First-principles data

Compound & Space group & Theory & Remark & Result & experiment \\
\hline
LaOSe & Cmce & r2SCAN & - & optical dielectric constant 6.62; ε_ionic 10.7; refractive index 2.57; birefringence δ 0.509; reflectance in the transparent region below the gap 0.194; optical polarizability 9.81 Å³ per formula unit & - \\
CdPbOCl2 & P2_1/c & HSE06 & - & optical dielectric constant 3.88; refractive index 1.97; birefringence δ 0.026; reflectance in the transparent region below the gap 0.107; optical polarizability 13.4 Å³ per formula unit & - \\
orthorhombic lanthanum iron oxide & Pnma & HSE06 & - & optical dielectric constant 5.23; refractive index 2.29; birefringence δ 0.031; reflectance in the transparent region below the gap 0.153; optical polarizability 8.53 Å³ per formula unit & - \\
bismuth scandium oxide & Pnma & r2SCAN & - & optical dielectric constant 5.27; ε_ionic 34.4; refractive index 2.30; birefringence δ 0.107; reflectance in the transparent region below the gap 0.154; optical polarizability 9.65 Å³ per formula unit & - \\
Ga2BiOF7 & Imm2 & HSE06 & - & optical dielectric constant 2.50; refractive index 1.58; birefringence δ 0.039; reflectance in the transparent region below the gap 0.051; optical polarizability 12.4 Å³ per formula unit & - \\
C8H10K4O13 & C2 & HSE06 & - & optical dielectric constant 2.30; refractive index 1.52; birefringence δ 0.043; reflectance in the transparent region below the gap 0.042; optical polarizability 27.2 Å³ per formula unit & - \\
BaAgBSe3 & C2/m & HSE06 & - & optical dielectric constant 5.90; refractive index 2.43; birefringence δ 0.311; reflectance in the transparent region below the gap 0.174; optical polarizability 22.5 Å³ per formula unit & - \\
Ga2MnTe3S & P1 & r2SCAN+rVV10 and PBEsol+U & - & optical dielectric constant 8.89; ε_ionic 2.75; refractive index 2.98; birefringence δ 0.181; reflectance in the transparent region below the gap 0.248; optical polarizability 34.7 Å³ per formula unit & - \\
Ca2SiO3Cl2 & I4/m & r2SCAN & - & optical dielectric constant 2.95; ε_ionic 6.78; refractive index 1.72; birefringence δ 0.015; reflectance in the transparent region below the gap 0.070; optical polarizability 12.6 Å³ per formula unit & - \\
BaZnSn2F8 & P-1 & r2SCAN and r2SCAN+rVV10 & - & optical dielectric constant 3.05; ε_ionic 30.4; refractive index 1.75; birefringence δ 0.108; reflectance in the transparent region below the gap 0.074; optical polarizability 17.8 Å³ per formula unit & - \\
PdSb2O6 & P-31m & r2SCAN and HSE06 & - & optical dielectric constant 4.48; ε_ionic 5.09; refractive index 2.12; birefringence δ 0.095; reflectance in the transparent region below the gap 0.128; optical polarizability 14.2 Å³ per formula unit & - \\
NiAs2O6 & P-31m & HSE06 & - & optical dielectric constant 3.84; refractive index 1.96; birefringence δ 0.141; reflectance in the transparent region below the gap 0.105; optical polarizability 10.2 Å³ per formula unit & - \\
Ca5SrP4 & C2/m & r2SCAN and r2SCAN+rVV10 & has imaginary modes & optical dielectric constant 6.88; refractive index 2.62; birefringence δ 0.073; reflectance in the transparent region below the gap 0.201; optical polarizability 43.0 Å³ per formula unit; highest longitudinal-optic (LO) polar mode frequency 340 cm-1 & - \\
Mg2Ge2As3P & C2 & HSE06 & - & optical dielectric constant 9.10; refractive index 3.02; birefringence δ 0.116; reflectance in the transparent region below the gap 0.252; optical polarizability 33.4 Å³ per formula unit & - \\
CrK3F6 & Fm-3m & r2SCAN+U and HSE06 & has imaginary modes & optical dielectric constant 1.99; refractive index 1.41; birefringence δ 0.000; reflectance in the transparent region below the gap 0.029; optical polarizability 9.84 Å³ per formula unit; highest longitudinal-optic (LO) polar mode frequency 615 cm-1 & - \\
Cu3CoF8 & P1 & r2SCAN+U and HSE06 & - & optical dielectric constant 2.34; ε_ionic 4.09; refractive index 1.53; birefringence δ 0.083; reflectance in the transparent region below the gap 0.044; optical polarizability 11.5 Å³ per formula unit & - \\
yttrium(III) phosphate & P2_1/c & r2SCAN & - & optical dielectric constant 3.28; ε_ionic 8.39; refractive index 1.81; birefringence δ 0.059; reflectance in the transparent region below the gap 0.083; optical polarizability 7.01 Å³ per formula unit & YPO4 (xenotime): refractive index 1.72 (at 589 nm, mineral); YPO4 (xenotime, I41/amd): size of the birefringence 0.095 (at 589 nm) \\
Ag2SrF6 & P2_1/m & r2SCAN and HSE06 & - & optical dielectric constant 2.87; ε_ionic 4.16; refractive index 1.70; birefringence δ 0.331; reflectance in the transparent region below the gap 0.067; optical polarizability 12.2 Å³ per formula unit & - \\
LaGeS3 & P2_1/c & HSE06 & - & optical dielectric constant 5.99; refractive index 2.45; birefringence δ 0.046; reflectance in the transparent region below the gap 0.176; optical polarizability 18.0 Å³ per formula unit & - \\
ZnCu2SiSe3S & Cm & HSE06 & - & optical dielectric constant 6.88; refractive index 2.62; birefringence δ 0.084; reflectance in the transparent region below the gap 0.201; optical polarizability 25.6 Å³ per formula unit & - \\
Cs3PuO4(OH)2·3H2O & C2/c & HSE06 & - & optical dielectric constant 2.65; refractive index 1.63; birefringence δ 0.077; reflectance in the transparent region below the gap 0.057; optical polarizability 24.4 Å³ per formula unit & - \\
PdSr2O3 & Immm & HSE06 & - & optical dielectric constant 4.49; refractive index 2.12; birefringence δ 0.200; reflectance in the transparent region below the gap 0.129; optical polarizability 11.6 Å³ per formula unit & - \\
AlNdH6 & R-3m & HSE06 & - & optical dielectric constant 5.80; refractive index 2.41; birefringence δ 0.027; reflectance in the transparent region below the gap 0.171; optical polarizability 10.8 Å³ per formula unit & - \\
perovskite potassium trifluoromagnesate & - & r2SCAN & - & optical dielectric constant 2.03; ε_ionic 4.12; refractive index 1.42; birefringence δ 0.000; reflectance in the transparent region below the gap 0.031; optical polarizability 3.84 Å³ per formula unit & electronic permittivity 1.85 (single crystal, infrared reflectivity at room temperature), refractive index 1.404 (powder, at 589 nm, grain immersion) \\